First-principles data

At the r²SCAN level, La2CuGaO6 in P21/c shows a max. atomic moment of 0.79 Bohr magnetons, a magnetic polarization J of 0.00 T and an energy of the lowest non-ferromagnetic order relative to the ferromagnetic state of -172 meV per magnetic atom. At the r²SCAN+rVV10 level, tetragonal Cu18Zn2O15 in I41/a, no. 88 shows a max. atomic moment of 0.59 Bohr magnetons, a magnetic polarization J of 0.00 T and an energy of the lowest non-ferromagnetic order relative to the ferromagnetic state of -20 meV per magnetic atom. At the r²SCAN+U level, triclinic BaSr3Bi2Fe2O12 in P1, no. 1 shows a max. atomic moment of 3.93 Bohr magnetons, a magnetic polarization J of 0.00 T and an energy of the lowest non-ferromagnetic order relative to the ferromagnetic state of -93 meV per magnetic atom. At the r²SCAN level, rhombohedral Fe4Co8Ga3Si in R-3m, no. 166 shows a max. atomic moment of 2.97 Bohr magnetons, a magnetic polarization J of 1.37 T, an unsigned degree of spin polarisation at E_F of 51 % and an energy of the lowest non-ferromagnetic order relative to the ferromagnetic state of 94 meV per magnetic atom. According to r²SCAN+U, monoclinic MnV4O5 in C2/m, no. 12 has a max. atomic moment of 4.18 Bohr magnetons and an energy of the lowest non-ferromagnetic order relative to the ferromagnetic state of -253 meV per magnetic atom. According to r²SCAN, CoCu3Al4 in P4/mmm (remark: the magnetic order is undecided) has a max. atomic moment of 0.88 Bohr magnetons, a magnetic polarization J of 0.00 T, an unsigned degree of spin polarisation at E_F of 0.00 % and an energy of the lowest non-ferromagnetic order relative to the ferromagnetic state of -7 meV per magnetic atom. At the r²SCAN level, olivine-type Mn2GeTe4 shows a max. atomic moment of 4.41 Bohr magnetons, a magnetic polarization J of 0.00 T and an energy of the lowest non-ferromagnetic order relative to the ferromagnetic state of -56 meV per magnetic atom. According to r²SCAN+U, Fe3Al2Si3O12 garnet (remark: the magnetic order is undecided) has a max. atomic moment of 3.56 Bohr magnetons, a magnetic polarization J of 0.00 T and an energy of the lowest non-ferromagnetic order relative to the ferromagnetic state of -2 meV per magnetic atom. At the r²SCAN+rVV10 level, monoclinic VSBr in P21/m, no. 11 (remark: the magnetic order is undecided) shows a max. atomic moment of 1.72 Bohr magnetons, a magnetic polarization J of 0.35 T and an energy of the lowest non-ferromagnetic order relative to the ferromagnetic state of 1 meV per magnetic atom. At the r²SCAN+U level, monoclinic AlV2O5 in C2/c, no. 15 shows a max. atomic moment of 1.37 Bohr magnetons, a magnetic polarization J of 0.00 T and an energy of the lowest non-ferromagnetic order relative to the ferromagnetic state of -7 meV per magnetic atom. In the lab, FePd3 (Cu3Au type, Pm-3m) shows an ordered moment of 2.86 μB (for Fe). In the lab, FePd3 (Pm-3m) shows a saturation moment per atom of 1.147 μB (experimental moment per unit cell). According to r²SCAN, hexagonal FePd3 in P63/mmc, no. 194 has a max. atomic moment of 3.58 Bohr magnetons, a magnetic polarization J of 0.87 T, an unsigned degree of spin polarisation at E_F of 53 % and an energy of the lowest non-ferromagnetic order relative to the ferromagnetic state of 113 meV per magnetic atom. At the r²SCAN level, Tb9Er9CrFe2Te6 in P-62m (remark: 4f moments left out) shows a max. atomic moment of 3.45 Bohr magnetons, a magnetic polarization J of 0.06 T, an unsigned degree of spin polarisation at E_F of 22 % and an energy of the lowest non-ferromagnetic order relative to the ferromagnetic state of 50 meV per magnetic atom. In experiments on WFeB (Pnma), the ordered moment is 0.8 μB (for Fe, 8 K, neutron powder diffraction). At the r²SCAN level, orthorhombic WFeB in Pnma, no. 62 shows a max. atomic moment of 2.00 Bohr magnetons, a magnetic polarization J of 0.00 T, an unsigned degree of spin polarisation at E_F of 0.00 % and an energy of the lowest non-ferromagnetic order relative to the ferromagnetic state of -65 meV per magnetic atom. According to r²SCAN+rVV10, trigonal ZnRuF7 in P-3, no. 147 has a max. atomic moment of 1.53 Bohr magnetons, a magnetic polarization J of 0.00 T and an energy of the lowest non-ferromagnetic order relative to the ferromagnetic state of -2 meV per magnetic atom. Experiment gives Fe0.625Ni0.375 (alloy) a saturation moment per atom of 1.914 μB (2 K, mean moment, mainly fcc). At the r²SCAN level, Fe5Ni3 in Cmmm shows a max. atomic moment of 3.01 Bohr magnetons, a magnetic polarization J of 2.10 T, an unsigned degree of spin polarisation at E_F of 58 % and an energy of the lowest non-ferromagnetic order relative to the ferromagnetic state of 139 meV per magnetic atom. At the r²SCAN level, hexagonal MnNi5Ge3 in P63/mcm, no. 193 shows a max. atomic moment of 3.58 Bohr magnetons, a magnetic polarization J of 0.41 T, an unsigned degree of spin polarisation at E_F of 1 % and an energy of the lowest non-ferromagnetic order relative to the ferromagnetic state of 12 meV per magnetic atom. At the r²SCAN+U level, monoclinic Mg3CoAl2O8 in C2/m, no. 12 shows a max. atomic moment of 0.98 Bohr magnetons, a magnetic polarization J of 0.00 T and an energy of the lowest non-ferromagnetic order relative to the ferromagnetic state of -1 meV per magnetic atom. At the r²SCAN level, orthorhombic Fe6GeB2 in Immm, no. 71 shows a max. atomic moment of 2.64 Bohr magnetons, a magnetic polarization J of 1.78 T, an unsigned degree of spin polarisation at E_F of 42 % and an energy of the lowest non-ferromagnetic order relative to the ferromagnetic state of 85 meV per magnetic atom. At the r²SCAN level, CaNiCo2O6 in Pnma shows a max. atomic moment of 0.86 Bohr magnetons, a magnetic polarization J of 0.00 T and an energy of the lowest non-ferromagnetic order relative to the ferromagnetic state of -7 meV per magnetic atom. According to r²SCAN+U, triclinic Al4Mo6O15 in P1, no. 1 has a max. atomic moment of 1.56 Bohr magnetons, a magnetic polarization J of 0.00 T and an energy of the lowest non-ferromagnetic order relative to the ferromagnetic state of -323 meV per magnetic atom. According to HSE06, monoclinic Ag3MgF6 in P21/c, no. 14 (remark: the magnetic order is undecided) has a max. atomic moment of 0.63 Bohr magnetons, a magnetic polarization J of 0.08 T and an energy of the lowest non-ferromagnetic order relative to the ferromagnetic state of -1 meV per magnetic atom. According to r²SCAN, CrTaN2 in R-3m has a max. atomic moment of 2.29 Bohr magnetons, a magnetic polarization J of 0.00 T, an unsigned degree of spin polarisation at E_F of 0.00 % and an energy of the lowest non-ferromagnetic order relative to the ferromagnetic state of -32 meV per magnetic atom. At the r²SCAN level, spinel CdCr2O4 (remark: the magnetic order is undecided) shows a max. atomic moment of 2.43 Bohr magnetons, a magnetic polarization J of 0.00 T and an energy of the lowest non-ferromagnetic order relative to the ferromagnetic state of -4 meV per magnetic atom. At the r²SCAN level, cubic Fe13Ir3 in Pm-3m, no. 221 shows a max. atomic moment of 2.99 Bohr magnetons, a magnetic polarization J of 2.28 T, an unsigned degree of spin polarisation at E_F of 28 % and an energy of the lowest non-ferromagnetic order relative to the ferromagnetic state of 147 meV per magnetic atom.